Computed values

At the HSE06 hybrid DFT level, PuO2(O2)·4H2O (C2/c) shows a calculated band gap of 2.9 eV.
According to r2SCAN meta-GGA, PbCd2ZnSe4 (Pm) (+2.4% biaxial strain in the (001) plane) has a calculated band gap of 0.8 eV.
According to DFT (PBEsol), RuAu (P4/nmm) (on the lattice of NiAu) has a calculated band gap of 0.0 eV.
At the HSE06 hybrid DFT level, RbMgBe3F9 (P-6c2) shows a calculated band gap of 9.6 eV.
At the r2SCAN meta-GGA level, TlYNbO2 (P1) shows a calculated band gap of 0.0 eV.
At the r2SCAN meta-GGA level, HfFeGe (I4/mmm) shows a calculated band gap of 0.0 eV.
According to r2SCAN+rVV10, Bi2CoTe5 (P-3) has a calculated band gap of 0.0 eV.
According to r2SCAN meta-GGA, Ba5Bi3O11 (Amm2) has a calculated band gap of 0.0 eV.
Experiment gives MnGe (P213) a band gap of 0 eV (a metal, no gap). According to PBEsol+SOC, manganese monogermanide (P6/mmm) has a calculated band gap of 0.0 eV.
According to r2SCAN meta-GGA, BaSc2(P2O7)2 (P-1) has a calculated band gap of 5.7 eV.
At the HSE06 hybrid DFT level, a random alloy of Y0.75Sc1.25O3 (Ia-3) shows a calculated band gap of 5.8 eV.
According to HSE06 hybrid DFT, Zr2IrAu (Pmc21) has a calculated band gap of 0.0 eV.
At the PBEsol+DMFT level, CaCoF5 (C2/m) shows a calculated band gap of 3.7 eV.
According to DD-r2SCANH with spin-orbit coupling, Mg2ZnSeS2 (Cmc21) has a calculated band gap of 4.7 eV.
According to r2SCAN+rVV10, Ca5MgTe6 (C2/m) has a calculated band gap of 2.0 eV.
According to HSE06 hybrid DFT, PdSiS (Pca21) has a calculated band gap of 0.8 eV.
According to HSE06 hybrid DFT, HfFeZn4 (F-43m) (remark: doubtful: the gap is so narrow that the bands may be crossed or inverted) has a calculated band gap of 0.0 eV.
In the lab, TlHgCl3 (Pnma) shows a band gap of 2.74 eV (single crystal, 292 K, optical absorption edge). At the vdW-DF-cx level, TlHgCl3 (Pnma) shows a calculated band gap of 2.4 eV.
At the HSE06 hybrid DFT level, Ti4CoNiAl5 (Pm) (-3% biaxial strain in the (010) plane, other dimensions held) shows a calculated band gap of 0.0 eV.
In the lab, MnCN2 (R-3m) shows a band gap of 3.4 eV (powder, 295 K, N K-edge X-ray emission and absorption). According to r2SCAN meta-GGA, manganese carbodiimide (I-42d) has a calculated band gap of 1.4 eV.
According to r2SCAN meta-GGA, Li3Pb2PaS6 (C2/m) has a calculated band gap of 1.6 eV.
At the HSE06 hybrid DFT level, MgCo3O(PO4)3 (P-1) shows a calculated band gap of 2.3 eV.
According to optPBE-vdW, GdMn2Si2 (I4/mmm) (+0.8% biaxial strain in the (001) plane) has a calculated band gap of 0.0 eV.
At the HSE06 hybrid DFT level, trippkeite (copper(II) metaarsenite) shows a calculated band gap of 3.5 eV.
According to B1WC, PbHgTeSe (Cm) has a calculated band gap of 1.4 eV.
At the DFT-LDA level, La3AuCu2 (P4/mmm) shows a calculated band gap of 0.0 eV.
At the HSE06 hybrid DFT level, C24H20N2O6 (P-1) shows a calculated band gap of 3.3 eV.
According to HSE06 hybrid DFT, ordered BeSe0.5S0.5 (P63mc) has a calculated band gap of 4.0 eV.
According to HSE06 hybrid DFT, In2Ga4O9 (P-3c1) has a calculated band gap of 3.7 eV.
According to DFT (PBEsol), Ta2VRu3 (P63/mmc) has a calculated band gap of 0.0 eV.
At the HSE06 hybrid DFT level, Cu2Al (P-3m1) shows a calculated band gap of 0.0 eV.
According to HSE06 hybrid DFT, PbRuCl6 (C2/m) has a calculated band gap of 1.8 eV.